DFT results

* Co2Cu4Pt in Imm2, orthorhombic: DFT-PBEsol formation energy 0.08 eV per atom
* Ba3CaO9Sb2 in C2/c, monoclinic, p-type conduction: r2SCAN + spin-orbit coupling (remark: The holes are so heavy that they may hop rather than move in bands, which the calculation assumes) Seebeck coefficient at 300 K (doping 1e+18 per cm³) 740 μV/K, Seebeck coefficient at 300 K (doping 1e+19 per cm³) 542 μV/K, Seebeck coefficient at 300 K (doping 1e+20 per cm³) 347 μV/K, Seebeck coefficient at 300 K (doping 1e+21 per cm³) 162 μV/K
* Ag5Ba2Ga5 in Amm2, orthorhombic: DFT-r2SCAN electrons per atom (filled shells, Ba 5p) 6.0, band centre from the Fermi level (filled shells, Ba 5p) -14.07 eV, electrons per atom (filled shells, Ag 4d) 9.8, band centre from the Fermi level (filled shells, Ag 4d) -5.28 eV, electrons per atom (filled shells, Ga 4s) 1.2, band centre from the Fermi level (filled shells, Ga 4s) -6.55 eV
* AcCoCsO4 in P2_1/m, monoclinic: r2SCAN+U electron mass (at 6° from the normal to the bc plane) 29 m_e
* LaP2Rh5Sb in P4/mmm, tetragonal: DFT-r2SCAN unscreened plasma energy of free electrons 3.98 eV, least unscreened plasma energy over polarisations 3.17 eV, lowest plasmon 12.50 eV, sunlight absorbed by an opaque piece 44 %, daylight through a 10 nm film 26 %, width of hyperbolic range 0.00 eV
* beta-strontium orthosilicate: DFT-r2SCAN (remark: without LO-TO splitting) highest zone-center phonon 970 cm⁻¹
* Al2Mn in P4/mmm, tetragonal: DFT-PBEsol longitudinal speed of sound in a polycrystal 7.421 km/s, transverse speed of sound in a polycrystal 4.485 km/s, elastic Debye temperature 590.9 K
* ScCuS2 in P3m1: DD-RSH-CAM calculated smallest direct gap 3.144 eV; vs experiment: smallest direct gap = 2.3 eV (optical absorption)
* Al2Cu3GaSe6 (1 1 1) in C2, monoclinic, terminated by 3 Cu, with 3 Se, 3 Cu, 3 Se and Ga2Al beneath, from the bulk band edges: DFT-r2SCAN surface ionization energy 5.09 eV
* RhPb2 contact to CdSe(10-10): r2SCAN with HSE06 band edges (remark: this method failed its lab check) electron barrier 0.04 eV, hole barrier 1.38 eV
* AlCoIrMn in P4/nmm, tetragonal, uniaxial strain ε = +0.8% along [001]: DFT-r2SCAN calculated band gap 0.00 eV
* AuCu4U in F-43m, cubic: DFT-r2SCAN states at the Fermi level per eV per atom of its element (U 6d) 0.41, states at the Fermi level per eV per atom of its element (U 5f) 2.04, states at the Fermi level per eV per atom of its element (Cu 3d) 0.10, states at the Fermi level per eV per atom of its element (Au 5d) 0.044
* Mg3Pd4Si in I4/mmm, tetragonal: DFT-r2SCAN colour CIELAB (L*) 78, colour CIELAB (a*) 8, colour CIELAB (b*) 21, colour CIELAB (C*) 22
* As2BaGa2O7 in R32, rhombohedral: DFT-r2SCAN (remark: signs depend on the cell's orientation) Pockels coefficient (r11) 2.22 pm/V, Pockels coefficient (r41) -0.28 pm/V
* antimony triazide in P-1, triclinic, Sc substituting for Sb (Sc_Sb): the study of a defect (r2SCAN+rVV10, against HSE06's band edges) defect's formation energy in mid-gap, under the growth that favours it -0.72 eV
* Ni4Co2O5(O2) in P-3m1: r2SCAN+U largest atomic moment 2.54 μB, magnetisation 0.00 T, lead of parallel spins over the best other order -84.8 meV per magnetic atom
* Ag3Bi3TiSe8 in R-3m: r2SCAN+rVV10 mean Bader charge (Ag) 0.42 e, mean Bader charge (Bi) 1.11 e, mean Bader charge (Ti) 1.76 e, mean Bader charge (Se) -0.79 e
* sodium aurate in Cmcm, orthorhombic: r2SCAN shifted to the HSE06 gap onset of direct absorption at 1 per μm 3.80 eV, calculated onset above band gap 0.99 eV, onset of direct absorption at 10 per μm 4.19 eV, direct absorption at 589 nm 0.00 per μm, efficiency of an ideal solar cell 0.5 μm thick by direct absorption 0.4 %
* BGe2Os2Y2 in C2/m, monoclinic: DFT-r2SCAN electrons per atom (filled shells, Ge 4p) 2.9, band centre from the Fermi level (filled shells, Ge 4p) -3.62 eV, electrons per atom (filled shells, B 2p) 2.4, band centre from the Fermi level (filled shells, B 2p) -3.38 eV
* IrPt3Sb4Sr2 in P-4m2, tetragonal: DFT-r2SCAN states at the Fermi level 0.57 per eV per atom
* Fr4HgP2 in R-3m: r2SCAN+rVV10 mean Bader charge (Fr) 0.70 e, mean Bader charge (Hg) -0.30 e, mean Bader charge (P) -1.24 e
* MgPtYZn in F-43m, cubic: DFT-r2SCAN shear modulus 28.4 GPa, Young's modulus 77.1 GPa, Poisson ratio 0.36, density 8.13 g/cm³, hydrostatic bulk modulus 91.9 GPa, universal anisotropy index 0.15
* B6Co12Ho in R-3m, rhombohedral: DFT-r2SCAN nearest neighbours (Co–B) 2.00 Å, nearest neighbours (Ho–B) 2.99 Å
* AgCs2Se4V in Fddd, orthorhombic: DFT-HSE06 calculated band gap 2.07 eV
* GaTi3Zn2 in P4/mmm, tetragonal, (001) in-plane biaxial strain of +0.75%: DFT-HSE06 lowest optical phonon at the zone centre (negative if imaginary) 104.1 cm⁻¹
* K2AgCu3F12 in Cm: DFT-r2SCAN formation energy -2.00 eV per atom
* BrI2Li2Na in Cmc2_1, orthorhombic: r2SCAN + spin-orbit coupling valence spin splitting 0.00 meV, conduction spin splitting 0.00 meV
* NiPt2Ti in P4/mmm, tetragonal: DFT-r2SCAN formation energy -0.82 eV per atom
* ordered Hf0.5Zr0.5O2 in Pc, monoclinic, Ti–Ga defect pair (Ti_Hf–Ga_Hf), long-range-ordered alloy: DFT-HSE06 (remark: some electrons of Ga_Hf–Ti_Hf(-4) may be the host's own; the host may rearrange around Ga_Hf–Ti_Hf(-4)) net spin moment (charge -4) 1 μB
* BiLaPd4 in F-43m, cubic: DFT-r2SCAN states at the Fermi level per eV per atom of its element (La 5d) 0.73, states at the Fermi level per eV per atom of its element (La 4f) 0.17, states at the Fermi level per eV per atom of its element (Pd 4d) 1.00, states at the Fermi level per eV per atom of its element (Bi 6s) 0.039, states at the Fermi level per eV per atom of its element (Bi 6p) 1.69
* IrPS3Se in C2/m, monoclinic: r2SCAN+rVV10 electron effective mass 0.92 electron masses
* Al4Ca2MgPt3 in P-4m2, tetragonal: DFT-r2SCAN states at the Fermi level 0.48 per eV per atom